We ran DFT (PBEsol) on ordered Mg₀.₅Hg₀.₂₅Zn₀.₂₅Se(1 0 0) (I4̄2m, tetragonal) (11.9-Å-thick slab) and found that its E_vac − E_CBM is 4.27 eV.
When the (1 0 0) face of vanadium pentafluoride (VF₅) (Pnma, orthorhombic) (terminated by 2 F (out of VF₂) over half a plane of F, half a plane of F, V, V (out of VF₂), F, 3 F, 3 F, F, VF₂, V and 4 F, from the bulk band edges) is calculated with HSE06 hybrid DFT, the E_vac − E_CBM is 6.84 eV.
We ran HSE06 hybrid DFT on RbNaTiO₃(0 1 0) (C2/c, monoclinic) (terminated by Rb over O, from the bulk band edges) and found that its E_vac − E_CBM is -0.28 eV.
When Na₂ZrTeO₆(112̄0) (R3̄, rhombohedral) (11.1-Å-thick slab) is calculated with HSE06 hybrid DFT, the E_vac − E_CBM is 3.48 eV.
We ran r2SCAN meta-GGA on the (311) surface of half-Heusler ScAuSn (F-43m) (ending in half a plane of Au over Sc, from the bulk band edges) and found that its E_vac − E_CBM is 3.17 eV.
We ran HSE06 hybrid DFT on SiS2-type beryllium bromide(1 1 0) (terminated by Br over Br and 2 Be, from the bulk band edges) and found that its E_vac − E_CBM is 1.26 eV.
When the (0 0 1) face of cadmium telluride (CdTe) (Pnma, orthorhombic) (7.7-Å-thick slab) is calculated with DFT-LDA (remark: doubtful: the cells may differ in a second way, such as a distortion that only some of them made, so their differences needn't come from the stated change), the E_vac − E_CBM is 4.28 eV. In experiments on CdTe (F-43m), the surface electron affinity is 4.28 eV.
When Ag₂CuAsS₄(0 0 1) (I4̄, tetragonal) (terminated by Cu (out of AgCu) over 2 S, from the bulk band edges) is calculated with r2SCAN meta-GGA, the E_vac − E_CBM is 4.77 eV.